Calculated properties

## AuSe2 (P-3m1)
r2SCAN+rVV10 results
volume: 20.6 Å³/atom

## RbNaTa$_2$O$_6$ (R3m)
r2SCAN meta-GGA results
volume: 12.8 Å³/atom

## YNi$_2$IrPt$_2$ (Cmmm)
r2SCAN meta-GGA results
calculated band gap: 0.00 eV

## Li$_4$Ni$_3$FeO$_8$ (P$\bar{1}$)
r2SCAN+U results
harmonic heat capacity per volume at 298 K by r2SCAN+U: 3.66 MJ/(m³·K)

## GdTe (gadolinium monotelluride) (Pm$\bar{3}$m)
DFT (PBE) results
calculated band gap: 0.00 eV
lab value: GdTe (cubic, Fm-3m): band gap 0 eV (metallic, no gap)

## ScGaN$_2$ (R$\bar{3}$m), -1% biaxial strain in the (0001) plane
PBEsol on HSE06 bands + spin-orbit coupling results
electron mobility at 300 K (mean over directions): 296.0 cm²/(V s)
electron mobility at 300 K (in the strained plane, on average): 285.9 cm²/(V s)
electron mobility at 300 K (normal to the strained plane): 316.4 cm²/(V s)
hole mobility at 300 K (mean over directions): 124.7 cm²/(V s)
hole mobility at 300 K (in the strained plane, on average): 65.09 cm²/(V s)
hole mobility at 300 K (normal to the strained plane): 243.8 cm²/(V s)

## hexagonal molybdenum monophosphide, -0.75% uniaxial strain along [1-100]
DFT (PBEsol) results
volume: 14.1 Å³/atom
lab value: unstrained MoP (P-6m2): volume 14.35 Å³/atom (diffraction)

## CoTaTe2 (P21/c)
HSE06 hybrid DFT results
calculated least direct gap: 0.10 eV

## Lu$_2$CrFeSi$_4$ (Amm2)
r2SCAN meta-GGA results
bulk modulus: 126 GPa

## cubic gallium(III) antimonide, -2.4% biaxial strain in the (001) plane
AM05 results
remark: doubtful: the gap is so narrow that the bands may be crossed or inverted
calculated smallest direct gap: 0.129 eV
lab value: unstrained GaSb (zinc blende, F-43m): band gap 0.81 eV (0 K, temperature-dependent photoluminescence)

## AuGa$_4$ (I4/mmm)
r2SCAN meta-GGA results
formation energy: -0.05 eV/atom

## Ti$_2$AlC MAX phase (P6$_3$/mmc), -1% biaxial strain in the (0001) plane
DFT (PBEsol) results
volume: 13.4 Å³/atom